Calculated properties

1. ordered W0.5Mo0.5O2 (Cmmm): r2SCAN+U pressure derivative of the highest mode frequency 3.8 cm-1/GPa, mode Grüneisen parameter of the highest-frequency phonon 1.13, minimum mode Grüneisen parameter γ_min (ω ≥ 50 cm-1) -4.2, B 229 GPa
2. chalcopyrite FeCuS2: DFT (r2SCAN) pressure derivative of the highest mode frequency 6.5 cm-1/GPa, mode Grüneisen parameter of the highest-frequency phonon 1.51, minimum mode Grüneisen parameter γ_min (ω ≥ 50 cm-1) -1.1, B 84 GPa; vs measured: bulk modulus 77 GPa (chalcopyrite, tetragonal, 300 K, high-pressure powder neutron diffraction)
3. orthorhombic SiP (Cmc21): r2SCAN+rVV10 pressure derivative of the highest mode frequency 4.0 cm-1/GPa, mode Grüneisen parameter of the highest-frequency phonon 0.18, minimum mode Grüneisen parameter γ_min (ω ≥ 50 cm-1) -0.2, B 24 GPa
4. GeAsSe (Pnna): r2SCAN+rVV10 pressure derivative of the highest mode frequency 2.9 cm-1/GPa, mode Grüneisen parameter of the highest-frequency phonon 0.20, minimum mode Grüneisen parameter γ_min (ω ≥ 50 cm-1) -0.2, B 23 GPa
5. Co4Cu3CaO12 (Im-3): r2SCAN+U pressure derivative of the highest mode frequency 4.4 cm-1/GPa, mode Grüneisen parameter of the highest-frequency phonon 1.35, minimum mode Grüneisen parameter γ_min (ω ≥ 50 cm-1) 0.38, B 213 GPa
6. Ni2Y (Fd-3m): DFT (r2SCAN) pressure derivative of the highest mode frequency 5.5 cm-1/GPa, mode Grüneisen parameter of the highest-frequency phonon 2.80, minimum mode Grüneisen parameter γ_min (ω ≥ 50 cm-1) 0.8, B 129 GPa
7. thiospinel Ni2CoS4 (Fd-3m): DFT (r2SCAN) pressure derivative of the highest mode frequency 7.0 cm-1/GPa, mode Grüneisen parameter of the highest-frequency phonon 1.61, minimum mode Grüneisen parameter γ_min (ω ≥ 50 cm-1) 0.5, B 87 GPa
8. Ir3Ge7 (Im-3m): DFT (r2SCAN) pressure derivative of the highest mode frequency 3.2 cm-1/GPa, mode Grüneisen parameter of the highest-frequency phonon 1.86, minimum mode Grüneisen parameter γ_min (ω ≥ 50 cm-1) 0.8, B 163 GPa
9. NiDySb (F-43m): DFT (r2SCAN) pressure derivative of the highest mode frequency 3.6 cm-1/GPa, mode Grüneisen parameter of the highest-frequency phonon 2.10, minimum mode Grüneisen parameter γ_min (ω ≥ 50 cm-1) 1.7, B 101 GPa
10. weberite-type TaLa3O7 (Cmcm): DFT (r2SCAN) pressure derivative of the highest mode frequency 3.9 cm-1/GPa, mode Grüneisen parameter of the highest-frequency phonon 0.57, minimum mode Grüneisen parameter γ_min (ω ≥ 50 cm-1) 0.1, B 125 GPa
11. BaSi6N8 (Imm2): DFT (r2SCAN) pressure derivative of the highest mode frequency 3.1 cm-1/GPa, mode Grüneisen parameter of the highest-frequency phonon 0.47, minimum mode Grüneisen parameter γ_min (ω ≥ 50 cm-1) -0.11, B 171 GPa
12. RuIr3O8 (Immm): DFT (r2SCAN) pressure derivative of the highest mode frequency 5.5 cm-1/GPa, mode Grüneisen parameter of the highest-frequency phonon 2.06, minimum mode Grüneisen parameter γ_min (ω ≥ 50 cm-1) -2.75, B 283 GPa
13. NiPSe3 (C2/m): r2SCAN+rVV10 pressure derivative of the highest mode frequency 1.9 cm-1/GPa, mode Grüneisen parameter of the highest-frequency phonon 0.10, minimum mode Grüneisen parameter γ_min (ω ≥ 50 cm-1) -0.2, B 28 GPa
14. Sr3B2N4 (Pm-3m): DFT (r2SCAN) pressure derivative of the highest mode frequency 11.6 cm-1/GPa, mode Grüneisen parameter of the highest-frequency phonon 0.51, minimum mode Grüneisen parameter γ_min (ω ≥ 50 cm-1) -0.06, B 77 GPa
15. Sc3AlN2 (P63/mmc): DFT (r2SCAN) pressure derivative of the highest mode frequency 4.5 cm-1/GPa, mode Grüneisen parameter of the highest-frequency phonon 1.07, minimum mode Grüneisen parameter γ_min (ω ≥ 50 cm-1) 0.99, B 134 GPa
16. Al2Ca3N4 (C2/c): DFT (r2SCAN) pressure derivative of the highest mode frequency 7.0 cm-1/GPa, mode Grüneisen parameter of the highest-frequency phonon 1.11, minimum mode Grüneisen parameter γ_min (ω ≥ 50 cm-1) 0.57, B 120 GPa
17. scheelite-type VScO4: DFT (r2SCAN) pressure derivative of the highest mode frequency 3.2 cm-1/GPa, mode Grüneisen parameter of the highest-frequency phonon 0.65, minimum mode Grüneisen parameter γ_min (ω ≥ 50 cm-1) -0.62, B 172 GPa; vs measured: VScO4 (zircon, I41/amd): bulk modulus 178 GPa (300 K, high-pressure powder XRD)
18. MgAg2F8 (P2_1/c): DFT (r2SCAN) pressure derivative of the highest mode frequency 4.3 cm-1/GPa, mode Grüneisen parameter of the highest-frequency phonon 0.21, minimum mode Grüneisen parameter γ_min (ω ≥ 50 cm-1) -0.4, B 31 GPa